Calculated properties

r2SCAN+rVV10 run on C16H14N2O10 (space group P-1) finished: C 2p PDOS per atom integrated over occupied states = 2.5, mean energy of the filled carbon 2p states measured from the valence band edge = -5.18 eV, H 1s PDOS per atom integrated over occupied states = 0.5, mean energy of the filled hydrogen 1s states measured from the valence band edge = -6.62 eV, O 2p PDOS per atom integrated over occupied states = 4.7, mean energy of the filled oxygen 2p states measured from the valence band edge = -4.27 eV
HSE06 run on AlGaP2 (space group P2/m, no. 10), point defect V_P (q = 0) (next to 2 Al, 1 Ga and 1 P), 48-atom supercell, referenced to the pure elements (remark: doubtful: it includes the strain energy of another functional's geometry) finished: defect formation enthalpy ΔHf = 3.09 eV
HSE06 run on Ba3O9Sc2W (space group P-3m1, no. 164) finished: formation energy = -3.13 eV atom⁻¹
r2SCAN+rVV10 and r2SCAN run on S4SnSr2 (space group Ama2, no. 40) finished: stiffness coefficient c44 = 18.9 GPa, stiffness coefficient c55 = 15.8 GPa, stiffness coefficient c66 = 21.8 GPa
r2SCAN run on Mg2NiSn2 (space group C2/m, no. 12) finished: absorptive part of the interband relative permittivity at 0.5 eV = 45, absorptive part of the interband relative permittivity at 0.75 eV = 36, absorptive part of the interband relative permittivity at 1 eV = 30, absorptive part of the interband relative permittivity at 1.25 eV = 25, absorptive part of the interband relative permittivity at 1.5 eV = 23, absorptive part of the interband relative permittivity at 2 eV = 28
PET-OMAD-S (machine-learned potential) run on LiNaTe (space group P4/nmm, no. 129) finished: average volume per atom = 24.4 Å3/atom; vs experiment: LiNaTe (Pnma): volume = 25.07 Å³/atom (diffraction)
HSE06 run on Gd2O9W2 (space group Pbcn, no. 60) finished: theoretical smallest direct gap = 3.87 eV, theoretical Eg^SOC = 3.68 eV
r2SCAN run on Au2IrSn6 (space group Immm, no. 71) finished: theoretical energy gap = 0.00 eV